DFT results

La2RhGa3 (Cm) was studied in r2SCAN, where its shear modulus G equals 23.4 GPa, its Young's modulus equals 63.3 GPa, its lateral contraction ratio ν equals 0.35, its ρ_calc equals 7.27 g/cc, its hydrostatic bulk modulus equals 69.6 GPa and its elastic anisotropy index Aᵁ equals 1.7.
Ag3NOF8 (P4/n) was studied in r2SCAN+rVV10, where its ρ_calc equals 4.70 g/cc, its decomposition energy ΔE_d (compound minus competing phases) equals -5 meV/atom and its cohesive energy per atom equals 2.98 eV atom⁻¹.
Within r2SCAN, Li2NpTiS4 (P2/m) is found to have an energy above the convex hull of 66 meV/atom, a cohesive energy per atom of 4.72 eV atom⁻¹, a ρ_calc of 4.71 g/cc and a formation energy E_f calculated with spin–orbit coupling (SOC) of -1.707 eV atom⁻¹.
Within GLLB-SC, orthorhombic silver(I) chromate (r2SCAN-optimized structure) is found to have a computed bandgap of 2.1 eV. Experiment gives it a band gap of 1.75 eV (powder).
Within r2SCAN+rVV10, RbHg2AlSe4 (I222) is found to have a NN Al–Se separation of 2.40 Å, a NN Hg–Se separation of 2.49 Å and a NN Rb–Se separation of 3.53 Å.
Ti2GaN (P6_3/mmc) was studied in optB88-vdW, where its formation energy from the elements equals -1.3 eV atom⁻¹.
Within r2SCAN+U, GdMoO4 (I41/amd) is found to have an avg. Bader charge (Gd) of 2.25 e, an avg. Bader charge (Mo) of 2.49 e and an avg. Bader charge (O) of -1.19 e.
Within r2SCAN+U, MnCr2SnO6 (R3) (temperature: 600 K) is found to have a phonon thermal conductivity of 6.9 W/m-K, an isotopically pure κ_ph of 7.0 W/m-K, a phonon thermal conductivity for a grain size of 100 nm of 4.4 W/m-K, a phonon thermal diffusivity of 1.9 mm²/s, a volumetric heat capacity at constant volume of 3.56 MJ/(m³ K) and a heat-capacity-weighted anharmonic phonon linewidth as a percentage of frequency of 2.5.
NdCdPO (R-3m) was studied in r2SCAN (remark: 4f levels left out), where its energy above the convex hull equals 0.0 meV/atom and its ρ_calc equals 6.40 g/cc.
Within r2SCAN, Ti4ZnGa11 (P4mm) is found to have a compression modulus of 112 GPa.
Within r2SCAN+rVV10, R-3m Pt3Te4 (0001) with a P6_3/mmc Nb4AlC3 (0001) overlayer is found to have a W_sep of 2.30 J m-2, a d_min (film–substrate) of 2.71 Å and a Φ(film) − Φ(substrate) of -0.10 eV.
Within HSE06, F-43m BeTe (110) on an I-42d CuAlSe2 (110) substrate is found to have a valence-band offset (film minus the substrate) of 0.61 eV.
Within PBEsol, LaCuIn3 (I4mm) is found to have a C33 of 96.20 GPa, a C44 of 39.45 GPa, an orientationally averaged unscreened plasma frequency of 4.231 eV, a Drude plasma frequency for light polarized in the basal plane of 4.563 eV, a Drude plasma energy ħω_p along the c axis of 3.472 eV and a ρ_0λ averaged over transport directions of 19.73 10⁻¹⁶ Ω m².
CuWS4 (P2/c) (pressure: 2 GPa) was studied in OFR2, where its DOS within ~0.4 eV of E_F equals 0.489 states/eV per atom.
YRuGa5 (P4/mmm) was studied in r2SCAN, where its n(Ga 4p) per atom summed over filled states equals 1.9 and its E_F-referenced center of mass of the occupied Ga 4p partial DOS equals -3.44 eV.
Within GLLB-SC, CdB2O4 (cadmium metaborate) (I4/m) (-3.6% [001] uniaxial strain, lateral dimensions fixed) is found to have a harmonic mean of the directional hole effective masses of 1.501 mₑ.
Cs4PbNp3O12 (Im-3m) was studied in HSE06, where its computed E_g (direct) equals 3.38 eV.
Within r2SCAN, SrMg2Al9 (R-3m) is found to have an elastic stiffness constant C11 of 88.5 GPa, an elastic stiffness constant C12 of 56.6 GPa, an elastic stiffness constant C13 of 44.1 GPa, an elastic stiffness constant C33 of 120 GPa, an elastic stiffness constant C44 of 28.0 GPa and an elastic stiffness constant C14 of -1.2 GPa.
Within r2SCAN with HSE06 band edges, the c-BN (001)/MgAg interface (remark: this method failed its lab check) is found to have an electron Schottky barrier of 2.94 eV and a hole Schottky barrier of 2.84 eV.
HfPd4Zn2Ga (P4/mmm) was studied in r2SCAN, where its n(Ga 4s) per atom summed over filled states equals 1.2, its E_F-referenced center of mass of the occupied Ga 4s partial DOS equals -7.49 eV, its n(Ga 4p) per atom summed over filled states equals 2.6 and its E_F-referenced center of mass of the occupied Ga 4p partial DOS equals -3.82 eV.
Ba3FeSn2O9 (P-3m1) (pressure: 10 GPa) was studied in MS2, where its DOS within ~0.4 eV of E_F equals 0.095 states/eV per atom, its near-E_F spin polarization equals 83.75 % and its largest local spin magnetic moment μ_spin equals 3.351 μ_B.
Within r2SCAN, a (103)-oriented SrCu2As2 surface (I4/mmm) (outermost layer Cu, subsurface As) is found to have a workfunction of 3.8 eV.
L12 zirconium trialuminide (Pm-3m) was studied in r2SCAN, where its shear modulus G equals 75 GPa and its Young's modulus equals 184 GPa. In the lab, ZrAl3 (I4/mmm) shows a Young's modulus of 200 GPa (295 K, Berkovich nanoindentation).
WMoSe4 (Cmm2) was studied in r2SCAN+SOC (remark: The undoped crystal's own electrons and holes change the coefficient by 10 μV/K or more up to 10¹⁸ per cm³ at 900 K, and the second set's often at heavier doping and lower temperature too. Those values hang on the gap, and on giving electrons and holes the same relaxation time. r2SCAN usually makes a gap too narrow. HSE06 gives these bands a gap of 1.43 eV), where its undoped electrical conductivity over relaxation time at 600 K equals 0.00023 ×10¹⁸ per Ω m s and its undoped electrical conductivity over relaxation time at 900 K equals 0.014 ×10¹⁸ per Ω m s.
P6/mmm LaCu2 (0001) with a Cmcm V2B3 (111) overlayer was studied in r2SCAN+rVV10, where its W_sep equals 3.32 J m-2, its d_min (film–substrate) equals 2.00 Å and its Φ(film) − Φ(substrate) equals 0.45 eV.
Within r2SCAN0, Ba2Mg(BO3)2 (R-3m) is found to have an electronic dielectric constant of 3.08, a frequency of the softest optical mode at the Brillouin-zone center of 63 cm⁻¹ and a maximum phonon frequency ω_max at Γ (with NAC) of 1377 cm⁻¹.
Within r2SCAN, Mn23C6 (Fm-3m) is found to have a bare conduction-electron plasma energy E_p of 1.33 eV, a lowest principal unscreened plasma frequency of 1.17 eV, a first (lowest) plasmon energy of 20.46 eV, a solar energy absorption of an opaque layer of 42 %, a visible transmittance T_vis at a film thickness of 10 nm of 17 % and an average imaginary part of the interband relative permittivity (800–2500 nm) of 45.
As4Te3S3 (Cm) (under biaxial strain of +2.4% in the (001) plane, other dimensions fixed) was studied in r2SCAN+D4, where its harmonic mean of the directional hole effective masses equals 0.873 mₑ.
CuFeVO5 (Pnma) was studied in r2SCAN, where its shear modulus G equals 42 GPa and its Young's modulus equals 113 GPa.
Within r2SCAN and HSE06, CaNbSi2O7 (C2) is found to have an elastic stiffness constant C11 of 297 GPa, an elastic stiffness constant C12 of 104 GPa, an elastic stiffness constant C13 of 116 GPa, an elastic stiffness constant C22 of 204 GPa, an elastic stiffness constant C23 of 134 GPa and an elastic stiffness constant C33 of 195 GPa.
Within r2SCAN with HSE06 band edges, the Vac_{O} defect in Sc2Mo3O12 (scandium molybdate) (Pbcn) (defect on 8d at 0.24, 0.32, 0.49, under the growth conditions where it forms most easily) (remark: further charges may be stable) is found to have an E_f(q = +2, E_F = E_VBM) of -4.54 eV, an E_f(q = +1, E_F = E_VBM) of -1.03 eV and an E_f(q = 0, E_F = E_VBM) of 2.95 eV.
Tl2Cu2SeS3 (C2) was studied in r2SCAN, where its electronic density of states at the Fermi level N(E_F) equals 0.017 per eV per atom.